According to DFT-PBE, a neutral indium antisite on the gallium site (site 2 of 4) in Ga₄InP₄Sb [Cm] (30-atom cell) has a mean outward shift of the defect site's first shell of neighbours of 0.134 Å and a largest shift of a host atom of 0.137 Å. At the r²SCAN+rVV10 level, scandium(III) iodate [R-3] shows an energy of formation of -1.06 eV per atom. Measurements on HgTi3 (Pm-3m) find a volume of 18.07 Å³/atom (diffraction). At the r²SCAN+rVV10 level, δ-HgTi₃ shows a volume of 17.8 Å³ per atom. At the rev-vdW-DF2 level, a nanosheet of S₄TaW [Cm] (3 layers) shows a cleavage energy of 0.51 J/m². At the r²SCAN+rVV10 level, CaLiN [Pnma] shows a density of 2.41 g/cm³, an energy above competing phases of -41 meV/atom and a cohesive energy of 3.69 eV/atom. According to DFT-PBEsol, hexagonal lanthanum(III) chloride has a lowest optical phonon at the zone centre (negative if imaginary) of 83.20 cm⁻¹, a mean lattice thermal conductivity at 300 K of 2.369 W/(m K), a lattice thermal conductivity across the c axis at 300 K of 1.897 W/(m K), a lattice thermal conductivity along the c axis at 300 K of 3.311 W/(m K) and a mean lattice thermal conductivity at 300 K with a single isotope of each element of 2.388 W/(m K). At the DFT-r2SCAN level, NaTaSi₂O₇·3H₂O [P1] (no spin) shows a calculated least direct gap of 4.80 eV. At the r²SCAN+rVV10 level, FeRbSe₂ [C2/c] shows a density-of-states mass of the electrons of 4.58 mₑ, an electron mass in the lightest direction of 2.16 mₑ, an electron mass in the heaviest direction of 11.54 mₑ, an electrons' distance to the next band at their edge of 0.13 eV, a density-of-states mass of the holes of 1.74 mₑ and a hole mass in the lightest direction of 0.63 mₑ.